crystal	space group	method	zero-point lattice expansion ΔV/V [% of volume]	average atomic volume at 300 K [A^3/atom]	density at 300 K [g cm⁻³]	static-lattice bulk modulus [GPa]	bulk modulus of elasticity at 0 K [GPa]	bulk modulus of elasticity at 300 K [GPa]	expt.
MoN (molybdenum mononitride)	P6₃/mmc, hexagonal	DFT-r2SCAN	0.61	10.09	9.05	369	360	355	MoN (P63mc): volume 10.01 Å³/atom (diffraction); MoN (hexagonal): density 9.18 g/cm³ (theoretical density); MoN (δ, hexagonal): bulk modulus 345 GPa